Compound & Space group & System & expt. & Functional & Average volume per atom [Å³/atom] \\
\hline
Rb2SnTe2Se & P-1 & - & - & r2SCAN+rVV10 & 41 \\
Ba$_{2}$ZrTaO$_{6}$ & Fm-3m & - & - & r2SCAN & 14 \\
Ir$_{2}$TiGe & Fm-3m & - & - & r2SCAN & 15 \\
Mg$_{4}$InGa$_{2}$ & P1 & - & - & r2SCAN & 21 \\
LuCo3Be2 & P6/mmm & - & - & PBEsol & 12 \\
BeCd$_{2}$ZnS$_{4}$ & R3m & - & - & PBEsol & 21 \\
Rb$_{2}$OsOCl$_{5}$ & I4mm & - & - & r2SCAN+rVV10 & 26 \\
NiAg$_{2}$CuIn$_{2}$ & P3m1 & -4.5% biaxial strain in the (0001) plane & - & MACE-MPA-0 (machine-learned potential) & 17 \\
MgSnP2O7 & P21/c & - & - & r2SCAN & 13 \\
YV2Ge2 & I4/mmm & - & - & r2SCAN & 18 \\
AgAu2Al & P63/mmc & - & - & SOGGA & 17 \\
Ba$_{7}$Ca$_{5}$ & C2/m & - & - & r2SCAN & 57 \\
Mn3B & I-4 & - & - & r2SCAN & 10 \\
fluorite-type platinum dialuminide & Fm-3m & - & volume 17.20 Å³/atom (diffraction) & r2SCAN & 17 \\
BeF2 & P6222 & - & volume 12.43 Å³/atom (diffraction) & r2SCAN & 12 \\
CuSeO$_{4}$·H$_{2}$O & P-1 & - & volume 10.67 Å³/atom (diffraction) & r2SCAN+U & 11 \\
LaCuS$_{2}$ & Pnma & - & LaCuS2 (P21/c): volume 20.86 Å³/atom (diffraction) & r2SCAN & 23 \\
Ba$_{2}$GaGeAs & P2$_{1}$/m & - & - & r2SCAN+rVV10 & 33 \\
EuSi$_{2}$ (europium disilicide) & I4/mmm & - & EuSi2 (P6/mmm): volume 21.24 Å³/atom (diffraction) & r2SCAN & 25 \\
olivine-type sodium tetrachlorozincate & - & - & - & r2SCAN & 25 \\
ilmenite-type sodium manganese trichloride & - & +1.5% biaxial strain in the (11-20) plane & unstrained NaMnCl3 (R-3): volume 23.36 Å³/atom (diffraction) & SevenNet-l3i5 (machine-learned potential) & 24 \\
YTiN & C2 & - & - & r2SCAN & 16 \\
C3H18ClLaNO13P3 & Cc & - & volume 9.81 Å³/atom (150 K, diffraction) & r2SCAN+rVV10 & 9 \\
ZnHfO$_{3}$ & R3c & - & - & r2SCAN+D3(BJ) & 11 \\
Hg3PbTe4 & P-43m & - & - & WC & 37 \\
ZrTiTaVN2 & Pmm2 & 1 + 1 superlattice & - & PET-OMat-S (machine-learned potential) & 13 \\
tetragonal rhodium zinc boride (Rh2ZnB2) & I4/mmm & - & - & PBEsol & 11 \\
Zr2BiS & R3m & - & - & r2SCAN & 22 \\
H$_{4}$NF-I & - & at 12 GPa & H4NF (P63mc) at ambient pressure: volume 10.17 Å³/atom (diffraction) & PBEsol & 7 \\
BaScIn & P4/nmm & - & - & r2SCAN & 35 \\
Hf$_{2}$ZrIrCu$_{2}$Al$_{3}$ & Amm2 & - & - & r2SCAN & 17 \\
PbRuTeO6 & P312 & at 2.5 GPa & - & LAK & 14 \\